First-principles data

With DFT-PBE, we obtain for Nb1 W1 [Pm-3m] a mean atomic volume of 17 Å³ per atom.
Calculations on F6 Fe1 Hf1 [P-1] with r²SCAN+U yield a mean atomic volume of 15 Å³ per atom.
Calculations on δ-TiH2 [Fm-3m] (at 3 GPa) with DFT-PBEsol yield a mean atomic volume of 7 Å³ per atom. In experiments on TiH2 (Fm-3m) at ambient pressure, the volume is 7.42 Å³/atom (diffraction).
With DFT-PBEsol, we obtain for Al1 Mo1 Nb1 Rh1 [P4mm] a mean atomic volume of 15 Å³ per atom.
Calculations on Au [Fm-3m] with DFT-PBE yield a mean atomic volume of 18 Å³ per atom. As measured, it has a volume of 16.96 Å³/atom (diffraction).
With DFT-HSE06, we obtain for Ge1 O2 [I4/m] a mean atomic volume of 11 Å³ per atom. In experiments on Ge1 O2 (P42/mnm), the volume is 9.20 Å³/atom (diffraction).
Calculations on La2 Os1 Zn1 [Fm-3m] with r²SCAN+rVV10 yield a mean atomic volume of 24 Å³ per atom.
With DFT-PBEsol, we obtain for CrB-type CaSi [Cmcm] a mean atomic volume of 23 Å³ per atom. In the lab, it shows a volume of 24.22 Å³/atom (diffraction).
Calculations on Br1 Cl2 P1 [Pnma] with PBE+D3 yield a mean atomic volume of 30 Å³ per atom.
Calculations on omega-phase Ti (at 6 GPa) with GFN1-xTB (tight binding) yield a mean atomic volume of 18 Å³ per atom. In the lab, Ti (P63/mmc) at ambient pressure shows a volume of 17.64 Å³/atom (diffraction).
Calculations on Cl2 O2 W1 [Fmm2] with r²SCAN+rVV10 yield a mean atomic volume of 21 Å³ per atom.
Calculations on Bi1 F6 Lu1 [P-6m2] with DFT-r2SCAN yield a mean atomic volume of 12 Å³ per atom.
With PET-OMAD-S (machine-learned potential), we obtain for WC-type ZrTe (+1.2% uniaxial strain along [0001]) a mean atomic volume of 23 Å³ per atom. Experimentally, unstrained ZrTe (P-6m2) has a volume of 23.63 Å³/atom (diffraction).
Calculations on Ag2AuIn6 [I4/mmm] with DFT-r2SCAN yield a mean atomic volume of 24 Å³ per atom.
Calculations on F6 Fe1 Sn1 [P-1] with r²SCAN+U yield a mean atomic volume of 14 Å³ per atom. When F6 Fe1 Sn1 (R-3) is measured, the volume is 14.09 Å³/atom (diffraction).
With DFT-PBE, we obtain for La3 Mg1 [Fm-3m] a mean atomic volume of 34 Å³ per atom.
Calculations on B2 O6 V1 W1 [R-3] with r²SCAN+U yield a mean atomic volume of 10 Å³ per atom.
With DFT-PBE, we obtain for Ba1 Cl4 Rb2 [I-42d] a mean atomic volume of 33 Å³ per atom.
Calculations on Ge1 N2 Zn1 [R-3m] with PET-OMAD-S (machine-learned potential) yield a mean atomic volume of 9 Å³ per atom. Experiment gives Ge1 N2 Zn1 (Pna21) a volume of 11.40 Å³/atom (diffraction).
With r²SCAN+rVV10, we obtain for Ba4 Cl1 I1 Sb2 [R-3m] a mean atomic volume of 42 Å³ per atom.
With r²SCAN+U, we obtain for F6 Mn1 Rb1 [Fm-3m] a mean atomic volume of 24 Å³ per atom.
With r²SCAN+rVV10, we obtain for F3 H2 O1 [P2] a mean atomic volume of 11 Å³ per atom.
Calculations on FeOCl [Pmn21] with r²SCAN+U yield a mean atomic volume of 19 Å³ per atom. As measured, FeOCl (Pmmn) has a volume of 16.47 Å³/atom (diffraction).
Calculations on wurtzite MgTe with r²SCAN+rVV10 yield a mean atomic volume of 33 Å³ per atom. In the lab, MgTe (P63mc) shows a volume of 32.42 Å³/atom (diffraction).
With AM05, we obtain for half-Heusler TiCoSb [F-43m] (at 8 GPa) a mean atomic volume of 16 Å³ per atom.
With PBE+D3(BJ), we obtain for Ge3Si [P3m1] (-3% biaxial strain in the (0001) plane) a mean atomic volume of 21 Å³ per atom.
Calculations on Be8 P8 Sc3 [C2/m] with DFT-r2SCAN yield a mean atomic volume of 15 Å³ per atom.
Calculations on Rb2 S5 Tl8 [I422] with DFT-PBEsol yield a mean atomic volume of 29 Å³ per atom.
Calculations on NaInO2 [R-3m] (-0.75% uniaxial strain along [0001]) with PBE+D4 yield a mean atomic volume of 13 Å³ per atom.
With DFT-r2SCAN, we obtain for Pd1 Sn2 [Cmce] a mean atomic volume of 22 Å³ per atom. Experimentally, Pd1 Sn2 (I41/acd) has a volume of 21.37 Å³/atom (diffraction).
With DFT-r2SCAN, we obtain for Ba1 K2 Pb1 [Pmmn] a mean atomic volume of 46 Å³ per atom.
With LAK, we obtain for MoP [P-6m2] a mean atomic volume of 15 Å³ per atom. When MoP (P-6m2) is measured, the volume is 14.35 Å³/atom (diffraction).